Task: estimate the PET-OMat-S (machine-learned potential) result for tetragonal yttrium nickel borocarbide (I4/mmm).
Answer: volume 10.9 Å3/atom

Experiment gives Mn3TeO6 (R-3) a volume of 12.11 Å³/atom (293 K, diffraction).
Task: estimate the r²SCAN+U result for rhombohedral manganese orthotellurate (R-3).
Answer: volume 12.2 Å3/atom

Experimentally, LaB2C2 (P4/mbm) has a volume of 11.55 Å³/atom (diffraction).
Q: What does r2SCAN meta-GGA give for tetragonal LaB2C2 (P4/mbm)?
A: The volume is 11.6 Å3/atom.

Q: What does r²SCAN+rVV10 give for monoclinic Hg4BClF3 (Pm)?
A: The volume is 23.0 Å3/atom.

Q: What does PBE+D3(BJ) give for 1T-tin disulfide (at 1 GPa)?
A: The volume is 21.8 Å3/atom.

When Zr2N2S (P-3m1) is measured, the volume is 14.43 Å³/atom (diffraction).
Task: estimate the DFT (PBEsol) result for Zr2N2S (P-3m1).
Answer: volume 14.3 Å3/atom

When GaN (P63mc) is measured, the volume is 11.52 Å³/atom (diffraction).
Task: estimate the DFT (PBEsol) result for wurtzite GaN (P63mc).
Answer: volume 11.4 Å3/atom

Q: What does DFT (PBE) give for orthorhombic Cs5Cu2F8 (Immm)?
A: The volume is 27.8 Å3/atom.

Task: estimate the r2SCAN meta-GGA result for Sr2Pd2SiP (P-6m2).
Answer: volume 22.9 Å3/atom

Task: estimate the r2SCAN meta-GGA result for orthorhombic Ag2Nb3TeS6 (Amm2).
Answer: volume 19.8 Å3/atom

Task: estimate the r²SCAN+rVV10 result for rhombohedral CsRbO (R3m).
Answer: volume 29.4 Å3/atom

Task: estimate the r²SCAN+U result for monoclinic MgNiO(SO4) (C2/c).
Answer: volume 11.0 Å3/atom

Q: What does r²SCAN+rVV10 give for tetragonal Sr2AtBrF2 (P4mm)?
A: The volume is 24.8 Å3/atom.

Task: estimate the r²SCAN+rVV10 result for monoclinic K2Zn3InAs4 (Cm).
Answer: volume 24.3 Å3/atom

Task: estimate the rSCAN result for Mg3Sn (Pm-3m).
Answer: volume 22.1 Å3/atom

Task: estimate the r²SCAN+rVV10 result for monoclinic CuMnF4 (C2/m).
Answer: volume 12.0 Å3/atom